Simulation summary

1. Lu2Si2O7 [C2/m], temperature: 300: Boltzmann equation in PET-MAD, on a structure that the potential relaxed and DFT didn't Tr(κL)/3 at 300 K (BTE, ML interatomic potential) 7.68 W m⁻¹ K⁻¹, MLIP-BTE lattice thermal conductivity κL in the best-conducting direction at 300 K 9.47 W m⁻¹ K⁻¹, smallest principal value of the MLIP-based BTE lattice thermal conductivity tensor at 300 K 5.91 W m⁻¹ K⁻¹, ratio of κL along the most conductive direction to that along the least conductive at 300 K (Boltzmann transport, ML interatomic potential) 1.60, direction-averaged LTC in the isotopically pure limit at 300 K (MLP-based phonon BTE) 7.69 W m⁻¹ K⁻¹, avg. phonon linewidth/frequency (300 K, BTE, ML potential) 2.06 %; vs observed: thermal conductivity 4.4 W/(m K) (295 K)
2. Ba4Al6O12Te [I-43m], temperature: 300: Boltzmann equation in PET-MAD, on a structure that the potential relaxed and DFT didn't Tr(κL)/3 at 300 K (BTE, ML interatomic potential) 3.38 W m⁻¹ K⁻¹, MLIP-BTE lattice thermal conductivity κL in the best-conducting direction at 300 K 3.38 W m⁻¹ K⁻¹, smallest principal value of the MLIP-based BTE lattice thermal conductivity tensor at 300 K 3.38 W m⁻¹ K⁻¹, ratio of κL along the most conductive direction to that along the least conductive at 300 K (Boltzmann transport, ML interatomic potential) 1.00, direction-averaged LTC in the isotopically pure limit at 300 K (MLP-based phonon BTE) 3.39 W m⁻¹ K⁻¹, avg. phonon linewidth/frequency (300 K, BTE, ML potential) 1.60 %
3. Cu3VTeS3 [R3m], temperature: 300, grain: 50: Boltzmann equation in PET-MAD, on a structure that the potential relaxed and DFT didn't Tr(κL)/3 at 300 K (BTE, ML interatomic potential) 7.26 W m⁻¹ K⁻¹, MLIP-BTE lattice thermal conductivity κL in the best-conducting direction at 300 K 7.31 W m⁻¹ K⁻¹, smallest principal value of the MLIP-based BTE lattice thermal conductivity tensor at 300 K 7.24 W m⁻¹ K⁻¹, ratio of κL along the most conductive direction to that along the least conductive at 300 K (Boltzmann transport, ML interatomic potential) 1.01, direction-averaged LTC in the isotopically pure limit at 300 K (MLP-based phonon BTE) 7.45 W m⁻¹ K⁻¹, avg. phonon linewidth/frequency (300 K, BTE, ML potential) 1.72 %
4. ZnSiP2 [I-42d], temperature: 300: Boltzmann equation in PET-MAD, on a structure that the potential relaxed and DFT didn't Tr(κL)/3 at 300 K (BTE, ML interatomic potential) 25.82 W m⁻¹ K⁻¹, MLIP-BTE lattice thermal conductivity κL in the best-conducting direction at 300 K 26.43 W m⁻¹ K⁻¹, smallest principal value of the MLIP-based BTE lattice thermal conductivity tensor at 300 K 24.60 W m⁻¹ K⁻¹, ratio of κL along the most conductive direction to that along the least conductive at 300 K (Boltzmann transport, ML interatomic potential) 1.07, direction-averaged LTC in the isotopically pure limit at 300 K (MLP-based phonon BTE) 26.82 W m⁻¹ K⁻¹, avg. phonon linewidth/frequency (300 K, BTE, ML potential) 0.65 %
5. Cs3BiTe3 [P213], temperature: 300: Boltzmann equation in PET-MAD, on a structure that the potential relaxed and DFT didn't Tr(κL)/3 at 300 K (BTE, ML interatomic potential) 0.15 W m⁻¹ K⁻¹, MLIP-BTE lattice thermal conductivity κL in the best-conducting direction at 300 K 0.15 W m⁻¹ K⁻¹, smallest principal value of the MLIP-based BTE lattice thermal conductivity tensor at 300 K 0.15 W m⁻¹ K⁻¹, ratio of κL along the most conductive direction to that along the least conductive at 300 K (Boltzmann transport, ML interatomic potential) 1.00, direction-averaged LTC in the isotopically pure limit at 300 K (MLP-based phonon BTE) 0.15 W m⁻¹ K⁻¹, avg. phonon linewidth/frequency (300 K, BTE, ML potential) 6.26 %
6. AgVO2 [R-3m], temperature: 300: Boltzmann equation in PET-OMat, on a structure that the potential relaxed and DFT didn't Tr(κL)/3 at 300 K (BTE, ML interatomic potential) 21.68 W m⁻¹ K⁻¹, MLIP-BTE lattice thermal conductivity κL in the best-conducting direction at 300 K 26.87 W m⁻¹ K⁻¹, smallest principal value of the MLIP-based BTE lattice thermal conductivity tensor at 300 K 19.08 W m⁻¹ K⁻¹, ratio of κL along the most conductive direction to that along the least conductive at 300 K (Boltzmann transport, ML interatomic potential) 1.41, direction-averaged LTC in the isotopically pure limit at 300 K (MLP-based phonon BTE) 21.85 W m⁻¹ K⁻¹, avg. phonon linewidth/frequency (300 K, BTE, ML potential) 1.40 %
7. NaAg3PbNiO6 [P312], temperature: 300: Boltzmann equation in PET-MAD, on a structure that the potential relaxed and DFT didn't Tr(κL)/3 at 300 K (BTE, ML interatomic potential) 4.32 W m⁻¹ K⁻¹, MLIP-BTE lattice thermal conductivity κL in the best-conducting direction at 300 K 5.46 W m⁻¹ K⁻¹, smallest principal value of the MLIP-based BTE lattice thermal conductivity tensor at 300 K 3.75 W m⁻¹ K⁻¹, ratio of κL along the most conductive direction to that along the least conductive at 300 K (Boltzmann transport, ML interatomic potential) 1.46, direction-averaged LTC in the isotopically pure limit at 300 K (MLP-based phonon BTE) 4.34 W m⁻¹ K⁻¹, avg. phonon linewidth/frequency (300 K, BTE, ML potential) 2.14 %
8. Li2MnO3 [C2/m], temperature: 300: Boltzmann equation in PET-OMat, on a structure that the potential relaxed and DFT didn't Tr(κL)/3 at 300 K (BTE, ML interatomic potential) 6.82 W m⁻¹ K⁻¹, MLIP-BTE lattice thermal conductivity κL in the best-conducting direction at 300 K 8.23 W m⁻¹ K⁻¹, smallest principal value of the MLIP-based BTE lattice thermal conductivity tensor at 300 K 4.81 W m⁻¹ K⁻¹, ratio of κL along the most conductive direction to that along the least conductive at 300 K (Boltzmann transport, ML interatomic potential) 1.71, direction-averaged LTC in the isotopically pure limit at 300 K (MLP-based phonon BTE) 6.87 W m⁻¹ K⁻¹, avg. phonon linewidth/frequency (300 K, BTE, ML potential) 4.50 %
9. MgNiGe2O6 [R3], temperature: 300: Boltzmann equation in PET-MAD, on a structure that the potential relaxed and DFT didn't Tr(κL)/3 at 300 K (BTE, ML interatomic potential) 8.32 W m⁻¹ K⁻¹, MLIP-BTE lattice thermal conductivity κL in the best-conducting direction at 300 K 8.81 W m⁻¹ K⁻¹, smallest principal value of the MLIP-based BTE lattice thermal conductivity tensor at 300 K 7.34 W m⁻¹ K⁻¹, ratio of κL along the most conductive direction to that along the least conductive at 300 K (Boltzmann transport, ML interatomic potential) 1.20, direction-averaged LTC in the isotopically pure limit at 300 K (MLP-based phonon BTE) 8.42 W m⁻¹ K⁻¹, avg. phonon linewidth/frequency (300 K, BTE, ML potential) 2.13 %
10. RbHgAlSe3 [P21/c], temperature: 300: Boltzmann equation in PET-MAD, on a structure that the potential relaxed and DFT didn't Tr(κL)/3 at 300 K (BTE, ML interatomic potential) 0.30 W m⁻¹ K⁻¹, MLIP-BTE lattice thermal conductivity κL in the best-conducting direction at 300 K 0.50 W m⁻¹ K⁻¹, smallest principal value of the MLIP-based BTE lattice thermal conductivity tensor at 300 K 0.16 W m⁻¹ K⁻¹, ratio of κL along the most conductive direction to that along the least conductive at 300 K (Boltzmann transport, ML interatomic potential) 3.11, direction-averaged LTC in the isotopically pure limit at 300 K (MLP-based phonon BTE) 0.30 W m⁻¹ K⁻¹, avg. phonon linewidth/frequency (300 K, BTE, ML potential) 5.10 %
11. KHgAuSnTe4 [C2], temperature: 300: Boltzmann equation in PET-MAD, on a structure that the potential relaxed and DFT didn't Tr(κL)/3 at 300 K (BTE, ML interatomic potential) 0.38 W m⁻¹ K⁻¹, MLIP-BTE lattice thermal conductivity κL in the best-conducting direction at 300 K 0.63 W m⁻¹ K⁻¹, smallest principal value of the MLIP-based BTE lattice thermal conductivity tensor at 300 K 0.24 W m⁻¹ K⁻¹, ratio of κL along the most conductive direction to that along the least conductive at 300 K (Boltzmann transport, ML interatomic potential) 2.58, direction-averaged LTC in the isotopically pure limit at 300 K (MLP-based phonon BTE) 0.39 W m⁻¹ K⁻¹, avg. phonon linewidth/frequency (300 K, BTE, ML potential) 4.74 %
12. HfW2N4 [Pnnm], temperature: 300: Boltzmann equation in PET-MAD, on a structure that the potential relaxed and DFT didn't Tr(κL)/3 at 300 K (BTE, ML interatomic potential) 33.74 W m⁻¹ K⁻¹, MLIP-BTE lattice thermal conductivity κL in the best-conducting direction at 300 K 55.09 W m⁻¹ K⁻¹, smallest principal value of the MLIP-based BTE lattice thermal conductivity tensor at 300 K 15.91 W m⁻¹ K⁻¹, ratio of κL along the most conductive direction to that along the least conductive at 300 K (Boltzmann transport, ML interatomic potential) 3.46, direction-averaged LTC in the isotopically pure limit at 300 K (MLP-based phonon BTE) 36.21 W m⁻¹ K⁻¹, avg. phonon linewidth/frequency (300 K, BTE, ML potential) 0.56 %
13. InN [P42/mnm], temperature: 300: Boltzmann equation in PET-MAD, on a structure that the potential relaxed and DFT didn't Tr(κL)/3 at 300 K (BTE, ML interatomic potential) 62.12 W m⁻¹ K⁻¹, MLIP-BTE lattice thermal conductivity κL in the best-conducting direction at 300 K 74.45 W m⁻¹ K⁻¹, smallest principal value of the MLIP-based BTE lattice thermal conductivity tensor at 300 K 55.96 W m⁻¹ K⁻¹, ratio of κL along the most conductive direction to that along the least conductive at 300 K (Boltzmann transport, ML interatomic potential) 1.33, direction-averaged LTC in the isotopically pure limit at 300 K (MLP-based phonon BTE) 62.44 W m⁻¹ K⁻¹, avg. phonon linewidth/frequency (300 K, BTE, ML potential) 0.45 %; vs observed: InN (P63mc): thermal conductivity 120 W/(m K) (295 K)